Formula  Symmetry  Theory  Remark  dω_max/dP [cm-1/GPa]  Grüneisen parameter of the highest-frequency mode  Smallest Gruneisen parameter of phonon modes at 50 cm-1 and above  Bulk modulus of elasticity [GPa]  experiment
monoclinic Zr4Sr4O11  Pm  r²SCAN  -  6.7  1.18  0.4  138  -
Zr9Mo4O3  P63/mmc  r²SCAN  -  4.7  1.64  0.6  164  -
LuSn2  Cmcm  r²SCAN  -  3.5  1.40  1.4  65  -
fluorite-type Ga2Au  -  r²SCAN  -  4.0  2.40  2.0  89  -
1T-titanium disulfide  -  r²SCAN+rVV10  In frozen waves, with the same functional and other k-points, the mode nearest to the one at 121 cm⁻¹ lies at 139, so that frequency is doubtful  4.0  0.34  0.34  32  bulk modulus 45.9 GPa
tetradymite-type Bi2Te2Se  R-3m  r²SCAN+rVV10  -  2.3  0.40  0.1  28  Bi2Te2Se (alloy, R-3m): bulk modulus 38.3 GPa (synchrotron powder diffraction)
tetragonal Ir2LaAs2  P4/nmm  r²SCAN  -  4.5  2.75  0.8  163  -
delta-Sb2Te  -  r²SCAN+rVV10  -  -0.2  -0.04  -0.2  31  -
La3Ga  Pm-3m  r²SCAN  -  0.2  0.10  0.1  41  -
monoclinic MgCu2SiSe2S2  C2  r²SCAN  -  7.9  1.19  -1.4  73  -
monoclinic Ga2BaAs2  P21/c  r²SCAN+rVV10  -  3.3  0.56  0.1  44  -
beta-FeB  Pnma  r²SCAN  In frozen waves, with the same functional and other k-points, the mode nearest to the one at 517 cm⁻¹ lies at 538, so that frequency is doubtful  2.9  0.84  0.84  236  bulk modulus 248 GPa (powder, X-ray diffraction in a diamond anvil cell to 24 GPa)